Simulation summary

ScSCl (space group Pmmn) by r2SCAN+rVV10 -> theoretical band gap 2.35 eV
RbCa(N3)2Br (space group Cmmm) by HSE06 -> theoretical band gap 4.88 eV
Cu2B3S4 (space group R3m, #160) by PBE -> theoretical band gap 0.17 eV
cinnabar-type mercury selenide by an optimally tuned hybrid with spin-orbit coupling -> theoretical band gap 1.49 eV [measured: HgSe (F-43m): band gap = 0.0 eV (zero-gap material)]
zinc-blende aluminum phosphide, -1% uniaxial strain along [111] by GW (G₀W₀@PBE) -> theoretical band gap 2.26 eV [measured: unstrained AlP (F-43m): band gap = 2.45 eV (300 K, indirect absorption edge)]
BaGa2GeSe6 (space group P1) by HSEsol -> theoretical band gap 2.76 eV [measured: BaGa2GeSe6 (alloy, R3): band gap = 2.22 eV]
NaInSe2 (space group R-3m, #166) by PBE0@PBE -> theoretical band gap 2.52 eV
indium phosphide by HSE06@PBE -> theoretical band gap 1.33 eV [measured: band gap = 1.35 eV (300 K)]
GaAlO3 (space group Cm) by PBE -> theoretical band gap 3.23 eV [measured: GaAlO3 (alloy, R-3c): band gap = 6.45 eV (film, XPS energy-loss onset)]
Cs2LiAgPo2 (space group P-4m2, #115) by HSE06 -> theoretical band gap 1.44 eV
cubic zinc sulphide, at 2.5 GPa by PBE -> theoretical band gap 2.16 eV [measured: ZnS (zinc blende, F-43m) at ambient pressure: band gap = 3.7 eV]
Li2HgGeSe4 (space group Pmn21, #31) by HSE06 -> theoretical band gap 2.05 eV [measured: band gap = 2.27 eV (orthorhombic)]
V4O3(PO4)2 (space group P-1) by r2SCAN -> theoretical band gap 0.60 eV
c-boron nitride by PBE0@PBE -> theoretical band gap 6.49 eV [measured: band gap = 6.4 eV (zincblende, 300 K)]
CsCo2Sb2 (space group I4/mmm, #139), no spin by r2SCAN -> theoretical band gap 0.00 eV
Na2PdH6 (space group Fm-3m, #225) by HSE06 -> theoretical band gap 3.84 eV